Calculated properties

When NaNiP$_{3}$O$_{9}$ (#146) is calculated with r2SCAN+U, the local magnetic moment on Ni is 1.74 μB.
When La$_{4}$Pb$_{3}$ (#148) is calculated with SOGGA (remark: doubtful: it includes the strain energy of another functional's geometry), the enthalpy of formation is -0.6 eV/atom. Experiment gives La4Pb3 (I-43d) a formation enthalpy of -489.1 kJ/mol (300 K, direct isoperibol calorimetry).
When K$_{3}$PdCl$_{5}$ (#127) is calculated with r2SCAN+rVV10, the hole eff. mass (ab plane) is 3.9 m_0 and the hole effective mass along the c axis is 2.5 m_0.
When C15 YIr$_{2}$ is calculated with rMS-RPBEl, the volume is 18 A^3/atom. Measurements on it find a volume of 17.75 Å³/atom (diffraction).
We ran r2SCAN+rVV10 on C$_{12}$H$_{19}$N$_{3}$O$_{2}$ (#2) and found that its electron occupation of the 2p subshell per nitrogen atom is 3.5 and its N 2p-band center vs. VBM (occupied states) is -4.48 eV.
We ran HSE06 on Te on Zr's site in amorphous ZrO2 (remark: this method failed its lab check; a learned potential made the glass) and found that its standard deviation of the thermodynamic transition level ε(+2/+1) with respect to the VBM, over sites is 0.35 eV, its standard deviation of the thermodynamic transition level ε(+1/0) with respect to the VBM, over sites is 0.18 eV, its standard deviation of the thermodynamic transition level ε(0/-1) with respect to the VBM, over sites is 0.30 eV and its standard deviation of the thermodynamic transition level ε(+2/0) with respect to the VBM, over sites is 0.25 eV.
We ran r²SCAN on ScNi2Ge2 (P4/nmm) and found that its bare plasma frequency ω$_{pl}$ is 4.83 eV, its Fermi velocity v$_{F}$ (rms) is 4.82 ×10⁵ m/s, its electrical resistivity times electron MFP is 10.7 ×10⁻¹⁶ Ω m², its minimum unscreened plasma frequency is 4.51 eV, its largest intraband plasma frequency is 4.98 eV and its ρλ product along the best axis is 9.83 ×10⁻¹⁶ Ω m².
We ran r2SCAN+U+rVV10 on KCoBr2F (P21/m) and found that its electron occupation of the 3p subshell per potassium atom is 6.0, its K 3p-band center vs. VBM (occupied states) is -11.53 eV, its electron occupation of the 3d subshell per cobalt atom is 7.2, its Co 3d-band center vs. VBM (occupied states) is -2.95 eV, its electron occupation of the 4p subshell per bromine atom is 5.6 and its Br 4p-band center vs. VBM (occupied states) is -1.68 eV.
When Br5 Na1 Tc1 (C2/c) is calculated with r2SCAN+rVV10, the modulus of the technetium nuclear quadrupole coupling e²Qq/h is 28.8 MHz and the highest-frequency Tc NQR line is 4.71 MHz.
We ran r2SCAN + spin-orbit coupling on Tl3Cu3Ta2S8 (C2) and found that its spin splitting ΔE$_{VB}$ is 0.00 meV, its SOC-induced conduction-band spin splitting is 50 meV and its conduction band spin splitting parameter α$_{c}$ is 0.59 eV Å.
We ran r²SCAN on AgZnVO4 (I-4) and found that its C$_{11}$ is 80.0 GPa, its C$_{12}$ is 48.8 GPa, its C$_{13}$ is 59.7 GPa, its C$_{33}$ is 82.8 GPa, its C$_{44}$ is 16.7 GPa and its C$_{66}$ is 16.1 GPa.
We ran r2SCAN, by a search for non-collinear orders on Mn$_{3}$Sc$_{2}$In$_{6}$Al$_{13}$O$_{36}$ (#8) and found that its total magnetic moment allowing for noncollinear order is 0.71 μB per formula unit.
When NiVO3 (P-1) (at 300 K) is calculated with r2SCAN+U, the 50% thermal conductivity accumulation frequency at 100 nm grain size is 115 cm⁻¹ and the 90% thermal conductivity accumulation frequency at 100 nm grain size is 264 cm⁻¹.
We ran r²SCAN on Sr10Si10O (Immm) and found that its G is 35.6 GPa, its modulus of elasticity in tension is 86.0 GPa, its transverse contraction ratio is 0.21, its crystal density is 3.50 g/cm3, its bulk modulus is 48.8 GPa and its universal anisotropy is 0.06.
When Co$_{2}$Ni$_{3}$Ag (#123) ((001)-plane biaxial strain: +1.5%, cell clamped out of plane) is calculated with HSE06, the density of electronic states g(E) within roughly 0.2 eV on either side of the Fermi level is 0.310 states/eV per atom, the degree of spin polarisation around E$_{F}$ is -24.98 %, the maximum atom-resolved spin moment is 2.013 μB and the ⟨σ$_{∥}$⟩ (tension positive) is 1.684 GPa.
We ran PET-OMat-S (machine-learned potential) on Sc$_{3}$GeS$_{2}$ (#164) and found that its bulk modulus B is 83 GPa.
When CoSF (P2/m) is calculated with r²SCAN, the centroid of the Co-projected phonon DOS is 203 cm⁻¹, the centroid of the S-projected phonon DOS is 309 cm⁻¹ and the centroid of the F-projected phonon DOS is 265 cm⁻¹.
We ran r²SCAN on Y$_{3}$PdAg$_{2}$ (#123) and found that its G is 29.4 GPa, its modulus of elasticity in tension is 78.4 GPa, its transverse contraction ratio is 0.33, its crystal density is 7.08 g/cm3, its bulk modulus is 78.9 GPa and its universal anisotropy is 0.04.
We ran r²SCAN on Nb$_{3}$WIr$_{4}$ (#47) and found that its bare plasma frequency ω$_{pl}$ is 6.53 eV, its Fermi velocity v$_{F}$ (rms) is 6.10 ×10⁵ m/s, its electrical resistivity times electron MFP is 7.61 ×10⁻¹⁶ Ω m², its minimum unscreened plasma frequency is 5.91 eV, its largest intraband plasma frequency is 7.04 eV and its ρλ product along the best axis is 7.03 ×10⁻¹⁶ Ω m².
We ran HSE06 + spin-orbit coupling on a Ga$_{0.3125}$Al$_{0.6875}$P/In$_{0.0625}$Al$_{0.875}$Ga$_{0.0625}$As heterostructure (substrate: GaAs(001)) and found that its conduction band offset (In0.0625Al0.875Ga0.0625As relative to Ga0.3125Al0.6875P) is 0.337 eV, its valence band offset (Ga0.3125Al0.6875P relative to In0.0625Al0.875Ga0.0625As) is -0.259 eV, its theoretical band gap E$_{g}$ of Ga0.3125Al0.6875P is 1.838 eV and its theoretical band gap E$_{g}$ of In$_{0.0625}$Al$_{0.875}$Ga$_{0.0625}$As is 1.917 eV.
When the (11-20) face of AcTlSe$_{2}$ (#166) (thickness t = 4.5 Å) is calculated with GGA-PBEsol, the surface energy is 0.5 J m⁻².
When SrCaB12O8N8 (Pc) is calculated with HSE06, the theoretical VBM–CBM gap is 5.9 eV.
We ran anisotropic Eliashberg theory in r2SCAN on Nb4SiC3 (P63/mmc) (spin-orbit: if heavy) and found that its superconducting transition temperature from anisotropic Eliashberg theory in r2SCAN, including any correction for spin-orbit coupling is 10.6 K.
We ran r²SCAN on Hf$_{2}$NbSnS$_{8}$ (#10) (uniaxial [001] strain of -2%) and found that its density of electronic states g(E) within roughly 0.4 eV on either side of the Fermi level is 0.268 states/eV per atom.
When As$_{9}$SeS$_{5}$ (#8) is calculated with rev-vdW-DF2, the average distance between Se and its 3 nearest neighbours is 2.727 Å and the average distance between S and its 3 nearest neighbours is 2.591 Å.
We ran r2SCAN+D3(BJ)-ATM on a neutral niobium vacancy defect (site 1 of 2) in Ti$_{4}$TaNb$_{3}$C$_{8}$ (#12) (simulation box of 48 atoms) and found that its density of electronic states g(E) within roughly 0.4 eV on either side of the Fermi level is 0.229 states/eV per atom.
When Sr$_{3}$Ga$_{2}$S$_{6}$ (#15) is calculated with r²SCAN, the C$_{44}$ is 19.7 GPa, the C$_{55}$ is 26.3 GPa, the C$_{66}$ is 15.2 GPa, the C$_{15}$ is -0.3 GPa, the C$_{25}$ is -2.3 GPa and the C$_{35}$ is -2.7 GPa.
We ran r2SCAN+rVV10 with HSE06 band edges on P6/mmm YGa2(10-11) on R-3m MgCN2(01-12) (remark: this method failed a lab check: a barrier's change between two metals on one substrate) and found that its Schottky barrier Φ$_{n}$ is 1.89 eV and its Schottky barrier Φ$_{p}$ is 3.14 eV.
When InSn$_{3}$ (#187) is calculated with r²SCAN, the unscreened intraband plasma energy is 9.34 eV, the lowest bare plasma energy over all polarisations is 8.80 eV, the energy of the lowest plasmon mode is 12.77 eV, the plasmonic quality factor −ε$_{1}$/ε$_{2}$ at 633 nm is 2.5, the fraction of incident sunlight absorbed by an opaque specimen is 11 % and the fraction of daylight transmitted by a 10-nm-thick film is 12 %.
When NaErO$_{2}$ (#141) is calculated with SevenNet-l3i5 (machine-learned potential), the enthalpy of formation is -2.8 eV/atom.
We ran TM on InB$_{3}$AsSb$_{3}$ (#38) and found that its enthalpy of formation is 0.4 eV/atom.
We ran r²SCAN on Mg$_{4}$Rh$_{5}$In (#123) and found that its volume is 15 A^3/atom.